First-principles data

rhombohedral MoW₄Ta₂ (R3̄m) by DFT-r2SCAN -> a-axis length 4.507 Å, unit-cell edge length c 19.53 Å, mass density 17.30 g cm⁻³, average nearest-neighbor distance 2.730 Å
orthorhombic BiO₄I (Pca2₁) by revTPSS -> a-axis length 5.645 Å, unit-cell edge length b 11.085 Å, unit-cell edge length c 5.724 Å [expt.: a = 5.658, b = 11.039, c = 5.748 Å (296 K, diffraction, on the paper's own axes)]